DFT results

compound, space group, theory, result, expt.
zavaritskite (bismuth oxide fluoride), -, DFT (r2SCAN), modulus of rigidity (G) 32.7 GPa; Young's modulus 88.6 GPa; lateral contraction ratio ν 0.35; ρ 9.31 g/cm³; bulk modulus under hydrostatic loading 99.7 GPa; universal anisotropy index A^U 1.5, density = 9.1 g/cm³ (E0_1 type)
Co2Al, "P-3m1, no. 164", DFT (r2SCAN), modulus of rigidity (G) 108 GPa; Young's modulus 269 GPa, -
Y3Mg2AgAu2In, "Amm2, no. 38", DFT (r2SCAN), modulus of rigidity (G) 31.5 GPa; Young's modulus 83.1 GPa; lateral contraction ratio ν 0.32; ρ 7.53 g/cm³; bulk modulus under hydrostatic loading 77.2 GPa; universal anisotropy index A^U 1.0, -
Co3Ni, "P6_3/mmc, no. 194", DFT (r2SCAN), modulus of rigidity (G) 114 GPa; Young's modulus 293 GPa, -
Hf2NiSi2, "C2/m, no. 12", DFT (r2SCAN), modulus of rigidity (G) 90 GPa; Young's modulus 230 GPa, -
Bi6MoO12, "R-3, no. 148", DFT (r2SCAN), modulus of rigidity (G) 28 GPa; Young's modulus 73 GPa, -
anatase-type ZrO2, I41/amd, DFT (r2SCAN), modulus of rigidity (G) 39.5 GPa; Young's modulus 111 GPa; lateral contraction ratio ν 0.40; ρ 4.75 g/cm³; bulk modulus under hydrostatic loading 183 GPa; universal anisotropy index A^U 2.8, "ZrO2 (P21/c): bulk modulus = 187 GPa (single crystal, average of single-crystal elastic constants from Brillouin scattering); ZrO2 (monoclinic, P21/c): shear modulus = 96.3 GPa (polycrystal, 298 K); ZrO2 (phase not stated): Young's modulus = 200 GPa, Poisson's ratio = 0.31 (298 K); ZrO2 (α, P21/c): density = 5.68 g/cm³"
Sc6WSb2, "P-62m, no. 189", DFT (r2SCAN), modulus of rigidity (G) 47.7 GPa; Young's modulus 119 GPa; lateral contraction ratio ν 0.24; ρ 5.61 g/cm³; bulk modulus under hydrostatic loading 76.7 GPa; universal anisotropy index A^U 0.19, -
CuMg2InSe4, "Cm, no. 8", DFT (r2SCAN), modulus of rigidity (G) 19 GPa; Young's modulus 51 GPa, -
Sc3SiN, "Pm-3m, no. 221", DFT (r2SCAN), modulus of rigidity (G) 91.8 GPa; Young's modulus 221 GPa; lateral contraction ratio ν 0.21; ρ 3.62 g/cm³; bulk modulus under hydrostatic loading 125 GPa; universal anisotropy index A^U 0.08, -
Hf5TaSi4, "P4/m, no. 83", DFT (r2SCAN), modulus of rigidity (G) 112 GPa; Young's modulus 274 GPa; lateral contraction ratio ν 0.22; ρ 11.2 g/cm³; bulk modulus under hydrostatic loading 161 GPa; universal anisotropy index A^U 0.29, -
MgCdO2, Cm, DFT (r2SCAN), modulus of rigidity (G) 31.2 GPa; Young's modulus 85.7 GPa; lateral contraction ratio ν 0.37; ρ 5.06 g/cm³; bulk modulus under hydrostatic loading 113 GPa; universal anisotropy index A^U 2.2, -
marcasite-type ruthenium ditelluride, "Pnnm, no. 58", DFT (r2SCAN), modulus of rigidity (G) 75.7 GPa; Young's modulus 186 GPa; lateral contraction ratio ν 0.23; ρ 8.53 g/cm³; bulk modulus under hydrostatic loading 115 GPa; universal anisotropy index A^U 0.41, "RuTe2 (pyrite, Pa-3): density = 9.066 g/cm³"
uranium trialuminide (UAl3), "Pm-3m, no. 221", DFT (r2SCAN), modulus of rigidity (G) 68.7 GPa; Young's modulus 164 GPa; lateral contraction ratio ν 0.19; ρ 6.72 g/cm³; bulk modulus under hydrostatic loading 88.2 GPa; universal anisotropy index A^U 0.09, density = 6.8 g/cm³ (theoretical density)
CrB-type VB, Cmcm, DFT (r2SCAN), modulus of rigidity (G) 247 GPa; Young's modulus 577 GPa, -
Tm6Pd2Al, Immm, DFT (r2SCAN), modulus of rigidity (G) 31 GPa; Young's modulus 82 GPa, -
CrZr2S4, "C2/m, no. 12", DFT (r2SCAN), modulus of rigidity (G) 46.4 GPa; Young's modulus 114 GPa; lateral contraction ratio ν 0.22; ρ 4.45 g/cm³; bulk modulus under hydrostatic loading 67.9 GPa; universal anisotropy index A^U 0.45, -
AgVO3·H2O, "Pnma, no. 62", r²SCAN+rVV10, modulus of rigidity (G) 15.4 GPa; Young's modulus 39.2 GPa; lateral contraction ratio ν 0.27; ρ 4.01 g/cm³; bulk modulus under hydrostatic loading 21.9 GPa; universal anisotropy index A^U 3.6, -
V6NiBe, Pm-3, DFT (r2SCAN), modulus of rigidity (G) 89 GPa; Young's modulus 231 GPa, -
CaIrAl2, Pnma, DFT (r2SCAN), modulus of rigidity (G) 49.3 GPa; Young's modulus 128 GPa; lateral contraction ratio ν 0.30; ρ 6.26 g/cm³; bulk modulus under hydrostatic loading 103 GPa; universal anisotropy index A^U 0.70, -
PZT 75/25 (Pb4Zr3TiO12), "Pm, no. 6", DFT (r2SCAN), modulus of rigidity (G) 52.3 GPa; Young's modulus 138 GPa; lateral contraction ratio ν 0.32; ρ 7.84 g/cm³; bulk modulus under hydrostatic loading 123 GPa; universal anisotropy index A^U 0.87, -
PbMgF6, R-3, DFT (r2SCAN), modulus of rigidity (G) 26.2 GPa; Young's modulus 57.4 GPa; lateral contraction ratio ν 0.10; ρ 5.22 g/cm³; bulk modulus under hydrostatic loading 19.4 GPa; universal anisotropy index A^U 3.7, -
BeAlB, F-43m, DFT (r2SCAN), modulus of rigidity (G) 142 GPa; Young's modulus 322 GPa; lateral contraction ratio ν 0.13; ρ 2.56 g/cm³; bulk modulus under hydrostatic loading 146 GPa; universal anisotropy index A^U 0.24, -
barium perrhenate (BaRe2O8), "P-3, no. 147", DFT (r2SCAN), modulus of rigidity (G) 6 GPa; Young's modulus 15 GPa, -
Nb4ZnGa, "P4/mcc, no. 124", DFT (r2SCAN), modulus of rigidity (G) 106 GPa; Young's modulus 265 GPa; lateral contraction ratio ν 0.25; ρ 8.31 g/cm³; bulk modulus under hydrostatic loading 175 GPa; universal anisotropy index A^U 0.21, -
Sc4ZnAl3, "R-3m, no. 166", DFT (r2SCAN), modulus of rigidity (G) 48.1 GPa; Young's modulus 121 GPa; lateral contraction ratio ν 0.26; ρ 3.56 g/cm³; bulk modulus under hydrostatic loading 82.2 GPa; universal anisotropy index A^U 4.8, -
tellurium dioxide (TeO2), "P-1, no. 2", DFT (r2SCAN), modulus of rigidity (G) 15.8 GPa; Young's modulus 40.0 GPa; lateral contraction ratio ν 0.26; ρ 5.60 g/cm³; bulk modulus under hydrostatic loading 25.2 GPa; universal anisotropy index A^U 6.6, "TeO2 (P41212): Young's modulus = 45 GPa; TeO2 (paratellurite, P41212): bulk modulus = 45 GPa (298 K, adiabatic); TeO2 (tetragonal 422, P41212): density = 5990 kg/m³; TeO2 (tetragonal, P41212): shear modulus = 18.99 GPa (298 K, Hill average from single-crystal constants, ultrasonic pulse), Poisson's ratio = 0.31 (298 K, Hill average from single-crystal constants, ultrasonic pulse)"
CeThSi4, I-4m2, DFT (r2SCAN), modulus of rigidity (G) 40 GPa; Young's modulus 105 GPa, -
SrNi2Zn, R-3m, DFT (r2SCAN), modulus of rigidity (G) 31.3 GPa; Young's modulus 81.7 GPa; lateral contraction ratio ν 0.31; ρ 5.83 g/cm³; bulk modulus under hydrostatic loading 66.5 GPa; universal anisotropy index A^U 3.1, -
BaPdSnBi, "Cmcm, no. 63", r²SCAN+rVV10, modulus of rigidity (G) 23.0 GPa; Young's modulus 60.8 GPa; lateral contraction ratio ν 0.32; ρ 8.18 g/cm³; bulk modulus under hydrostatic loading 56.3 GPa; universal anisotropy index A^U 0.17, -
TaCrAl, Amm2, DFT (r2SCAN), modulus of rigidity (G) 104 GPa; Young's modulus 260 GPa; lateral contraction ratio ν 0.25; ρ 9.76 g/cm³; bulk modulus under hydrostatic loading 172 GPa; universal anisotropy index A^U 0.22, -
Th3AsN3, "R3m, no. 160", DFT (r2SCAN), modulus of rigidity (G) 56 GPa; Young's modulus 148 GPa, -